First-principles data

formula & space group & case & functional & result & expt. \\
\hline
trigonal ordered Cd0.5Zn0.5O & #156 & - & MACE-MPA-0 (machine-learned potential) & V/N 15 Å3/atom & - \\
Al2Te2Se & Imm2 & - & r2SCAN & shear modulus of elasticity 17 GPa; Young modulus 43 GPa & - \\
monoclinic AgYCaTe3 & #12 & - & r2SCAN+rVV10 & occupation n_4d per Ag atom 9.9; barycentre of the filled part of the Ag 4d band referenced to the valence band edge E_v -4.34 eV; occupation n_4d per Y atom 1.9; occupation n_5s per Te atom 1.8; barycentre of the filled part of the Te 5s band referenced to the valence band edge E_v -11.03 eV; occupation n_5p per Te atom 4.9 & - \\
CsFe2PdCl8 & C2/m & - & r2SCAN+U+rVV10 & effective hole mass parallel to b 1.5 mₑ & - \\
Co3O2F4 & P-1 & - & r2SCAN+U & occupation n_3d per Co atom 6.9; barycentre of the filled part of the Co 3d band referenced to the valence band edge E_v -4.08 eV; occupation n_2p per O atom 5.0; barycentre of the filled part of the O 2p band referenced to the valence band edge E_v -3.05 eV; occupation n_2p per F atom 5.7; barycentre of the filled part of the F 2p band referenced to the valence band edge E_v -4.69 eV & - \\
rhombohedral MnRb4Cl6 & #167 & (01-12) face & r2SCAN+U+rVV10 & specific surface energy 0.3 J m-2 & - \\
X2-Er2SiO5 & - & - & r2SCAN & wavenumber of the most intense infrared band 977 cm^-1; integrated molar absorption coefficient of the strongest IR band 870 km/mol; ΣI_IR 6029 km/mol; ω_LO,max 1058 cm^-1 & - \\
orthorhombic AlNaRb2As2 & #72 & - & r2SCAN+rVV10 & barycentre of the filled part of the As 4p band referenced to the valence band edge E_v -1.42 eV & - \\
orthorhombic RbBC8 & #40 & - & r2SCAN+rVV10 & heat of formation -0.1 eV per atom & - \\
NbAu2 & P6/mmm & - & PBEsol & V/N 17 Å3/atom & volume = 16.69 Å³/atom (diffraction) \\
tetragonal BeZnGe2N4 & #82 & (110) face, N-terminated, with BeGe beneath, from the bulk band edges & HSE06 & valence band maximum below the vacuum level 7.2 eV & - \\
monoclinic Zn2MgBa8 & #12 & - & r2SCAN & principal EFG component V_zz at the Mg site 0.59 ×10²¹ V/m²; quadrupole asymmetry parameter for magnesium 0.77; magnitude of the Mg quadrupole coupling constant 2.86 MHz; frequency of the uppermost Mg NQR line 0.786 MHz; principal EFG component V_zz at the Zn site -5.02 ×10²¹ V/m²; quadrupole asymmetry parameter for zinc 0.33 & - \\
rhombohedral Lu2MgSiO6 & #148 & - & r2SCAN+D3(BJ) & lowest zone-centre optic mode frequency (negative when imaginary) 89.37 cm^-1; average high-frequency dielectric constant 3.883; mean long-wavelength refractive index 1.971; n_e − n_o -0.036 & - \\
monoclinic NpBa2Cs3O6 & #12 & - & r2SCAN & DOS effective mass m_d* of the conduction band 3.6 mₑ; effective conduction band density of states (300 K) 1.7e+20 cm^-3; ΔE to next CB (same spin) 0.01 eV; energy distance to the bottom of the conduction band of opposite spin 0.06 eV; valence-band hole effective mass 24 mₑ; density-of-states mass m_d* for holes 10 mₑ & - \\
orthorhombic Ga3Au2Mg3 & #63 & - & r2SCAN & density of states at the Fermi energy including spin-orbit interaction 0.30 per eV per atom & - \\
cubic Ni7Ru & #225 & - & PBEsol+DMFT & largest screened d-shell local moment in the paramagnetic phase 0.437 Bohr magnetons; max. d-shell μ_inst 1.592 Bohr magnetons; quasi-particle mass in units of the bare band mass 1.970 & - \\